Simulation summary

With r²SCAN, we obtain for MgMn2B6 in Immm a mean atomic volume of 9 Å3/atom. Calculations on NH4Co(HCO2)Cl2 in C2/c with r2SCAN+U+rVV10 yield a mean atomic volume of 12 Å3/atom. With r2SCAN+rVV10, we obtain for monoclinic Ag2NaK3P2 in Pm, monoclinic a mean atomic volume of 26 Å3/atom. Calculations on Cs3Nd2BiSe6 in C2/m with r2SCAN+rVV10 yield a mean atomic volume of 34 Å3/atom. With r2SCAN+rVV10, we obtain for AlYPd2 in P4/mmm a mean atomic volume of 17 Å3/atom. Calculations on orthorhombic GaB4N3P2 in Imm2, orthorhombic with GGA-PBEsol yield a mean atomic volume of 9 Å3/atom. Calculations on a random mixed crystal of MgxMn1−xV2O4 (x = 0.25) in I4_1/a, tetragonal with r2SCAN+U yield a mean atomic volume of 11 Å3/atom. With MACE-MPA-0+D3(BJ) (machine-learned potential), we obtain for monoclinic ruthenium tetroxide (RuO4) in C2/c, monoclinic (at 1.5 GPa) a mean atomic volume of 15 Å3/atom. Calculations on monoclinic Cu2CeK3Cl9 in C2/m, monoclinic with r2SCAN+rVV10 yield a mean atomic volume of 26 Å3/atom. Calculations on orthorhombic C3H5N3O8 in Cmc2_1, orthorhombic with MACE-MPA-0+D3(BJ) (machine-learned potential) yield a mean atomic volume of 11 Å3/atom. Experiment gives C3H5N3O8 (Cmc21) a volume of 10.48 Å³/atom (293 K, diffraction). With r²SCAN, we obtain for RhLuO3 perovskite a mean atomic volume of 11 Å3/atom. Calculations on rhombohedral MgPbAg2Cl6 in R3, rhombohedral with r2SCAN+rVV10 yield a mean atomic volume of 24 Å3/atom.